Within r²SCAN+rVV10 with HSE06 band edges, tetragonal BaNb7O9(001)/cubic IrP3(100) (remark: this method failed a lab check: a barrier's change between two metals on one substrate) is found to have a ΦBn of 1.12 eV and a ΦBp of -0.43 eV.
Within r2SCAN, CdZn2S3 (Cc) (remark: signs depend on the cell's orientation) is found to have an ionic contribution to the Pockels coefficient r33 of -0.82 pm/V, an ionic contribution to the Pockels coefficient r21 of -0.59 pm/V, an ionic contribution to the Pockels coefficient r11 of 0.55 pm/V, an ionic contribution to the Pockels coefficient r62 of -0.55 pm/V, an ionic contribution to the Pockels coefficient r23 of 0.46 pm/V and an ionic contribution to the Pockels coefficient r13 of 0.43 pm/V.
CaRhF6 (R-3) was studied in r2SCAN, where its VB effective density of states at 300 K equals 1.7e+21 cm^-3, its VB1–VB2 splitting in the spin channel of the VBM equals 0.00 eV and its separation of the valence-band edges of the two spin channels equals 0.34 eV.
Within LDA, a free-standing 2D crystal of TiSnPtS6 (R3) (1 layer) is found to have a cleavage energy of 0.29 J/m².
Within r²SCAN+rVV10 shifted to the HSE06 gap, C18H20Li2O12 (P-1) is found to have a calculated absorption onset relative to the band gap of 0.25 eV, an energy at which direct absorption first reaches 10 per micrometre of 3.70 eV, an α at 589 nm (direct transitions only) of 0.00 per μm and an ideal solar cell efficiency for a 0.5 μm thick absorber with direct absorption only of 7.3 %.
SrLa3Se4 (Cmmm) was studied in r²SCAN+rVV10, where its real part ε1 of the complex permittivity for 633 nm light equals 0.71 and its imaginary dielectric function ε2(633 nm) equals 3.1.
inverse spinel nickel gallate (Imma) was studied in r²SCAN+U, where its calculated density equals 6.16 g/cm³ and its ΔE vs. competing phases equals 6 meV/atom.
The complex formed by a substitutional gold atom and interstitial sodium in diamond cubic silicon (Fd-3m) was studied in r2SCAN (remark: at or just beyond a band edge in HSE06), where its (+1/+2) double donor level above the valence band equals -0.17 eV.
Cs4K2SbAs (P-6m2) was studied in r²SCAN+rVV10, where its Sb 5p electron count per atom (filled states) equals 4.8, its centroid of the occupied Sb 5p PDOS (E_VBM = 0) equals -0.44 eV, its As 4s electron count per atom (filled states) equals 1.8, its centroid of the occupied As 4s PDOS (E_VBM = 0) equals -8.34 eV, its As 4p electron count per atom (filled states) equals 4.7 and its centroid of the occupied As 4p PDOS (E_VBM = 0) equals -0.32 eV.
Within r²SCAN+rVV10 shifted to the HSE06 gap, CsZnAs (P-6m2) is found to have a refractive index for 589 nm light polarised normal to the c axis of 3.44 and a n (E ∥ c, λ = 589 nm) of 2.68.
Sc2O3 (R-3c) was studied in PBEsol, where its calculated Eg equals 4.17 eV. When Sc2O3 (Ia-3) is measured, the band gap is 5.7 eV.
Within PBEsol, NbVIr2O8 (Immm) is found to have a bulk elastic modulus of 265 GPa.
Within r²SCAN+rVV10, hexagonal C(0001) with a cubic YH2(111) overlayer is found to have a separation work of 0.437 J/m², a minimum distance across the interface d_min of 2.73 Å and a contact potential difference of -1.40 eV.
Pd7InGe2 (I4/mmm) was studied in r2SCAN, where its atomic volume equals 16.2 Å³/atom.
Within r²SCAN + spin-orbit coupling, KCaCuH4 (P21/m) is found to have a valence-band spin splitting of 0.00 meV, a coefficient α of the SOC-induced valence-band spin splitting of 0.00 eV Å, a conduction band spin-splitting energy of 0.00 meV and a spin-splitting coefficient αCB of 0.00 eV Å.
Within PBEsol+DMFT, Zr2Ti2C3 (C2/m) is found to have a largest paramagnetic-state d-shell local moment at long times of 0.079 μB, a highest instantaneous on-site magnetic moment of the d electrons of 1.514 μB and a ratio of the quasiparticle effective mass to the band mass of 1.068.
beta-lithium gallate (on the r2SCAN structure) was studied in DD-r²SCANH with spin-orbit coupling, where its calculated Eg equals 6.84 eV. In experiments on it, the band gap is 5.6 eV (powder, optical band gap).
Within PBEsol, VIrSi (F-43m) is found to have a lowest zone-center optical phonon frequency (negative if imaginary) of 255.8 1/cm, an isotropic average of the lattice thermal conductivity tensor at 300 K of 45.46 W/m·K and a Tr(κL)/3 at 300 K with zero isotopic mass variance of 46.07 W/m·K.
Within r²SCAN+U, RbPuCl6 (P-31c) is found to have a largest sphere-integrated spin magnetic moment of 3.29 μB and an energy of the lowest competing magnetic order relative to the lowest altermagnetic order of -0.6 meV per magnetic atom.
Ca2MgSe3 (Immm) was studied in PBEsol, where its lowest zone-center optical phonon frequency (negative if imaginary) equals 89.20 1/cm, its average electronic part of the relative permittivity equals 6.150, its optical absorption threshold at 10 per micron equals 3.280 eV, its R(589 nm) equals 22.95 %, its real part of the complex refractive index at 589 nm equals 2.840 and its absorption index k at 589 nm equals 0.000.
Within r²SCAN+rVV10 and r²SCAN, W3Te4Se2 (P3m1) is found to have an average electronic dielectric constant of 13.09.
YFeO4 (I41/amd) was studied in r²SCAN+U shifted to the HSE06 gap, where its long-wavelength limit of the optical refractive index n∞ equals 2.46, its electronic contribution to the dielectric constant equals 6.04, its real part of the complex refractive index at 589 nm equals 3.65, its birefringence in the long-wavelength limit equals 0.460, its refractive-index anisotropy at 589 nm equals 1.074 and its energy at which direct absorption first reaches 1 per micrometre equals 2.00 eV.
Within r2SCAN, Mn2Fe21B6(100) (Fm-3m) (2 Mn termination above B) is found to have a work function φ of 4.07 eV.
TaMo4Se10 (P1) (at 4.5 GPa) was studied in PBEsol, where its D(E) averaged from about 0.4 eV below to about 0.4 eV above EF equals 0.312 states/eV per atom.